DFT results

## Au2SiSe3 (space group Cc, monoclinic)
PET-OMat-S+D3(BJ) (machine-learned potential) results
Voigt–Reuss–Hill shear modulus: 18.83 GPa
isotropic Young's modulus in the Voigt–Reuss–Hill (VRH) scheme: 48.16 GPa
ν (Hill average): 0.279
speed of sound (longitudinal, polycrystalline): 2.786 km/s
vt (polycrystal): 1.542 km/s
θD from elastic constants: 179.8 K

## Nb2Cu (space group Fmmm, orthorhombic)
DFT-PBEsol results
density ρ: 8.90 g/cm3
energy relative to competing phases: 47 meV per atom
DOS at EF: 0.62 per eV per atom

## Ra3Ta2VO9 (space group P-3m1, trigonal)
r²SCAN+U results
E_hull: 0.0 meV per atom
density ρ: 9.56 g/cm3
SOC-corrected formation energy: -3.195 eV atom⁻¹

## spinel zinc thiochromite
OFR2 results
K0: 99 GPa
experiment: bulk modulus = 96 GPa (300 K, synchrotron powder XRD in a diamond anvil cell with helium)

## Y3AmS6 (space group P21/m)
DFT-r2SCAN results
ΔHf: -2.29 eV atom⁻¹

## NaY3SiS7 (space group P63, hexagonal)
DFT-r2SCAN results
Si-site Vzz: -0.89 ×10²¹ V/m²
asymmetry parameter η of the Si EFG tensor: 0.00

## SrPt2P2 (space group P4/nmm, tetragonal)
DFT-r2SCAN results
spectral extent of optical hyperbolicity: 0.00 eV
mean imaginary dielectric constant ε₂ due to interband transitions at wavelengths of 800 to 2500 nm: 22

## Tl on Ga2AsSb(110)
r²SCAN with HSE06 band edges results
remark: this method failed a lab check: a barrier's change between two contacts on one III–V crystal; this method failed a lab check: a barrier's change between two nitrides or other such compounds on Si or Ge
electron barrier height: 0.19 eV
hole barrier height: 0.22 eV

## ScHf2Ni9 (space group P4/mmm, tetragonal)
DFT-r2SCAN results
ρλ product along the least favorable axis: 25.2 ×10⁻¹⁶ Ω m²
current spin polarisation P: 0.0 %

## Ti5NbSn2 (space group I4/mmm, tetragonal)
DFT-r2SCAN results
Nb-site Vzz: 7.37 ×10²¹ V/m²
asymmetry parameter η of the Nb EFG tensor: 0.01
Nb quadrupolar coupling constant CQ (absolute value): 57.0 MHz
position of the highest-frequency peak in the niobium NQR spectrum: 9.50 MHz
Sn-site Vzz: -10.3 ×10²¹ V/m²
asymmetry parameter η of the Sn EFG tensor: 0.07

## Bi12SiO20 (bismuth silicon oxide) (space group I23, cubic), neutral vacant Si site, silicon-rich environment
DFT-r2SCAN results
formation energy before relaxation: 15.32 eV
change in total magnetic moment: 2 Bohr magnetons

## Pb3CdSe4 (space group P4/mmm, tetragonal), +2% biaxial strain in (100), no Poisson relaxation
DFT-r2SCAN results
energy relative to the unstrained structure: 7.756 meV per atom
⟨σ∥⟩ (tension positive): 2.217 GPa

## GaAl3N3As (space group P3m1, trigonal), -2.4% biaxial strain in (0001), no Poisson relaxation
DFT-r2SCAN results
minimum optical phonon frequency ω_min at the Γ point (imaginary modes negative): 64.11 cm⁻¹

## In2Ga4Sn3 (space group C2/m, monoclinic)
DFT-r2SCAN results
PDOS(EF) of indium 5s orbitals per eV per atom of In: 0.12
PDOS(EF) of indium 5p orbitals per eV per atom of In: 0.26
PDOS(EF) of gallium 4s orbitals per eV per atom of Ga: 0.073
PDOS(EF) of gallium 4p orbitals per eV per atom of Ga: 0.32
PDOS(EF) of tin 5s orbitals per eV per atom of Sn: 0.074
PDOS(EF) of tin 5p orbitals per eV per atom of Sn: 0.40

## Li2Ba4Cd3As6 (space group Cmcm)
DFT-HSE06 results
theoretical energy band gap: 0.97 eV

## SrAgO2 (space group P4/mmm)
BEEF-vdW results
minimum optical phonon frequency ω_min at the Γ point (imaginary modes negative): 72.22 cm⁻¹

## ordered Ta0.5Nb0.5Fe (space group P4/mmm, tetragonal)
DFT-r2SCAN results
real part of the dielectric constant at a wavelength of 633 nm: 3.2
ε″(633 nm): 23

## La5Ni5Cu2 (space group C2/m, monoclinic)
DFT-HSE06 results
density of states N(E) averaged over approximately EF ± 0.4 eV: 0.535 states/eV per atom

## Sr2B5O9Cl (space group Pnn2, orthorhombic)
DFT-r2SCAN results
elastic stiffness C11: 140 GPa
elastic stiffness C12: 16.6 GPa
elastic stiffness C13: 35.4 GPa
elastic stiffness C22: 137 GPa
elastic stiffness C23: 52.0 GPa
elastic stiffness C33: 209 GPa

## ZrSnS4 (space group Pmn21, orthorhombic), substitutional Mo on the Sn site, 1 in every 4 substituted
rev-vdW-DF2 results
remark: doubtful
net spin magnetization integrated over the cell: 0.224 Bohr magnetons
largest single-site spin moment (m_max): 0.140 Bohr magnetons

## Ca2TiPt4Ga3 (space group P-4m2, tetragonal)
DFT-r2SCAN results
ρλ product along the least favorable axis: 72.6 ×10⁻¹⁶ Ω m²

## V2CrFe (space group P4/mmm)
DFT-r2SCAN results
K0: 114 GPa

## wurtz-stannite copper zinc silicon sulfide, free carriers (electrons)
r²SCAN with spin–orbit coupling results
Seebeck coefficient α for a doping density of 1e+18/cm³ at 600 K: -439 μV/K
Seebeck coefficient α for a doping density of 1e+19/cm³ at 600 K: -252 μV/K
Seebeck coefficient α for a doping density of 1e+20/cm³ at 600 K: -139 μV/K
Seebeck coefficient α for a doping density of 1e+21/cm³ at 600 K: -88 μV/K

## TaPtAl (space group F-43m, cubic), (110) surface plane, d_slab = 14.9 Å
HSE03 results
theoretical energy band gap: 0.00 eV